Computed values

The N(O)-N(O) complex in MgO [Fm-3m] was studied in HSE06 hybrid DFT, where its total magnetization for charge state q = +3 equals 1 μ_B, its total magnetization for charge state q = +2 equals 2 μ_B, its total magnetization for charge state q = -1 equals 1 μ_B and its total magnetization for charge state q = -2 equals 0 μ_B.

K4NpO2(SO4)2Cl [P2/c] was studied in r2SCAN+U, where its total magnetic moment per atom equals 0.1 Bohr magnetons per atom.

A (0001) slab of Co3Pd (about 8 Å thick) was studied in PBEsol+SOC, where its total magnetic moment per atom equals 1.4 Bohr magnetons per atom.

Within r2SCAN meta-GGA, AgSO4·H2O [P-1] is found to have a second-order elastic constant C24 of 2.2 GPa, a second-order elastic constant C25 of -0.4 GPa, a second-order elastic constant C26 of 2.3 GPa, a second-order elastic constant C34 of -2.2 GPa, a second-order elastic constant C35 of -0.3 GPa and a second-order elastic constant C36 of 5.3 GPa.

CrPt2Al [P4/mmm] (on the lattice of CrPt2Ga) was studied in GGA-PBEsol, where its average DOS within approximately ±0.4 eV of the Fermi level equals 0.480 states/eV per atom, its Hill-averaged shear modulus GH equals 96.47 GPa, its Young's modulus E in the Hill approximation equals 247.9 GPa, its largest local spin magnetic moment μ_spin equals 3.213 μ_B, its Poisson's ratio (Hill) equals 0.285 and its longitudinal sound velocity vl (polycrystalline) equals 4.873 km s⁻¹.

Within r2SCAN+rVV10, (C2H6)(CH4)(HCl)2(PBrF2) [P1] is found to have a ΔHf of -0.6 eV/atom.

Within HSE06 hybrid DFT, Ca3MoN4 [Pmn21] (temperature: 300) is found to have a κL along the highest-κL direction (BTE, HSE06, 300 K) of 12.45 W/(m K), a κL,avg (300 K, isotopically pure, BTE, HSE06) of 9.90 W/(m K), a relative weight of the four-phonon channel in the scattering of phonons that carry heat, from HSE06-based Boltzmann transport at 300 K of 4.5 %, a HSE06 BTE mean free path Λ50 at 50% thermal conductivity accumulation at 300 K of 52.0 nm, a κL along a at 300 K (HSE06, BTE) of 9.70 W/(m K) and a κL along b at 300 K (BTE, HSE06) of 7.16 W/(m K).

Within r2SCAN meta-GGA, GdY3V4O16 [C222] is found to have a shortest V–O bond length of 1.71 Å, a shortest Y–O bond length of 2.30 Å and a shortest Gd–O bond length of 2.34 Å.

Experimentally, SrMnO3 (4H hexagonal perovskite, P63/mmc) has a band gap of 2.5 eV (film, UV-Vis transmission). cubic SrMnO3 was studied in HSE06 hybrid DFT, where its computed Eg^dir equals 1.90 eV.

LiFe3Cl8 [C2/m] was studied in r2SCAN+U+rVV10, where its computed energy band gap equals 1.4 eV.

Within r2SCAN meta-GGA, HfTa2B4 [Immm] is found to have a ħω_p of 4.10 eV, an RMS Fermi velocity of 7.32 ×10⁵ m/s, a resistivity–mean free path product (ρλ) of 23.0 ×10⁻¹⁶ Ω m², an ωp,min of 3.88 eV, a maximum plasma frequency of 4.38 eV and a ρλ product along the best axis of 19.5 ×10⁻¹⁶ Ω m².

Within r2SCAN meta-GGA, a-HfO2 with a Mo3Nb metal gate (remark: a learned potential made the glass) is found to have a work function of the separated electrode of 3.89 eV and an ideal work of separation with unrelaxed surfaces of 2.82 J m⁻².

HfPd5Al [P4/mmm] was studied in r2SCAN meta-GGA, where its absorptive part ε2 of the interband dielectric function averaged from 800 to 2500 nm equals 8.4.

Within r2SCAN meta-GGA, SrRh2Ge2 [I4/mmm] is found to have a phonon-limited basal-plane resistivity at 300 K of 19.86 micro-ohm cm, a phonon resistivity ρph parallel to c at T = 300 K of 10.56 micro-ohm cm, an electron-phonon mass enhancement parameter λ of 0.215 and an electron mean free path at 300 K of 14.65 nm.

Within r2SCAN meta-GGA, EuMgH4 [Cmc21] is found to have a spontaneous electric polarisation (Ps) of 22.0 μC cm⁻², an upper bound on the polarization switching barrier of 36.4 meV/atom, an upper bound on the theoretical polarization switching field of 35.1 MV/cm and an energy of the nonpolar reference structure relative to the polar phase of 36.4 meV/atom.

GdSc3(BO3)4 [P-1] was studied in r2SCAN meta-GGA, where its magnetisation μ0M equals 0.38 T.

Within r2SCAN meta-GGA, Nb2Ru5Si [Pbam] is found to have an ε2 at 3 eV excluding the intraband (Drude) term of 36 and an ε2 at 5 eV excluding the intraband (Drude) term of 14.

Within r2SCAN with HSE06 band edges, the point defect V(Rb) in Rb2Na3ReO6 [C2/m] (in the growth that favours it most) is found to have a charge-state +3 formation energy (EF at the VB maximum) of -0.80 eV, a charge-state +2 formation energy (EF at the VB maximum) of -0.41 eV, a charge-state +1 formation energy (EF at the VB maximum) of 0.38 eV, a charge-state 0 formation energy (EF at the VB maximum) of 1.17 eV and a charge-state -1 formation energy (EF at the VB maximum) of 2.70 eV.

ZnTaO3 [P-1] was studied in HSE06 hybrid DFT, where its computed energy band gap equals 2.8 eV.

Within r2SCAN+U+rVV10, InCrF4 [C2/m] is found to have a n(In 5s) per atom summed over filled states of 1.7, an occupied In 5s band center relative to the valence band maximum of -2.44 eV, a n(In 5p) per atom summed over filled states of 0.6, an occupied In 5p band center relative to the valence band maximum of -4.08 eV, a n(Cr 3d) per atom summed over filled states of 3.9 and an occupied Cr 3d band center relative to the valence band maximum of -4.57 eV.

Within r2SCAN meta-GGA, Hf6SnSb [Pm-3] is found to have an electronic density of states N(EF) with SO coupling of 1.18 per eV per atom.

The (010) surface of AgInTeSe [Cc] (ending in Ag over InTeSe, from the bulk band edges) was studied in r2SCAN+rVV10, where its conduction band minimum below the vacuum level equals 4.9 eV.

Within HSE06 hybrid DFT, Fr2CuAgTiS4 [C222] is found to have a lowest optical phonon frequency at Γ (imaginary shown as negative) of 15.88 cm^-1.

Y6RuS4 [Cmcm] was studied in r2SCAN meta-GGA, where its second-order elastic constant C55 equals 42.7 GPa and its second-order elastic constant C66 equals 69.8 GPa.

W3Mn [Pm-3n] was studied in r2SCAN meta-GGA, where its unscreened Drude plasma energy equals 2.41 eV, its plasmonic quality factor −ε1/ε2 at 633 nm equals 0.15, its solar absorptance αs (opaque) equals 35 %, its T_vis of a 10 nm film equals 14 % and its absorptive part ε2 of the interband dielectric function averaged from 800 to 2500 nm equals 68.

Ba3PdAl10O20 [C2/m] was studied in r2SCAN meta-GGA, where its 1D u_rms(Ba) at 298 K equals 0.090 Å, its 1D u_rms(Pd) at 298 K equals 0.052 Å, its 1D u_rms(Al) at 298 K equals 0.064 Å and its 1D u_rms(O) at 298 K equals 0.082 Å.

Sr2Rh3IrGa4 [P-4m2] was studied in r2SCAN meta-GGA, where its unscreened Drude plasma energy equals 3.48 eV, its lowest bare plasma energy over all polarisations equals 2.28 eV, its lowest-energy plasmon equals 13.09 eV, its plasmonic quality factor −ε1/ε2 at 633 nm equals 0.42, its solar absorptance αs (opaque) equals 38 % and its T_vis of a 10 nm film equals 27 %.

Hole transport in Sr2GaSbO6 [I4/m] was studied in r2SCAN with spin–orbit coupling, where its thermopower at 900 K for a doping level of 1e+18 cm⁻³ equals 826 uV/K, its thermopower at 900 K for a doping level of 1e+19 cm⁻³ equals 627 uV/K, its thermopower at 900 K for a doping level of 1e+20 cm⁻³ equals 429 uV/K and its thermopower at 900 K for a doping level of 1e+21 cm⁻³ equals 231 uV/K.

Within r2SCAN0, SrPrIO6 [P-31c] (remark: 4f moments left out) is found to have a total magnetic moment per atom of 0.0 Bohr magnetons per atom.

The 119Sn Mössbauer spectrum of NdPdSn [Pnma] was studied in r2SCAN meta-GGA, where its δ(Sn) relative to CaSnO3 or SnO2 equals 1.74 mm/s, its Mössbauer quadrupole splitting of tin equals -0.82 mm/s, its zz component of the Sn electric-field-gradient tensor in its principal axis system equals 9.95 ×10²¹ V/m² and its tin electric field gradient (EFG) asymmetry parameter equals 0.06.

Within r2SCAN meta-GGA, LaAg3O4 [Pm-3n] (on the lattice of LaCu3O4) is found to have a computed energy band gap of 0.0 eV.

Within r2SCAN meta-GGA, Pt4NiHg [P4/mmm] is found to have an average DOS within approximately ±0.4 eV of the Fermi level of 0.713 states/eV per atom, a spin polarisation in the vicinity of the Fermi level of -20.05 %, an ω_max(Γ) of the simulation cell of 237.9 cm^-1 and a largest local spin magnetic moment μ_spin of 1.065 μ_B.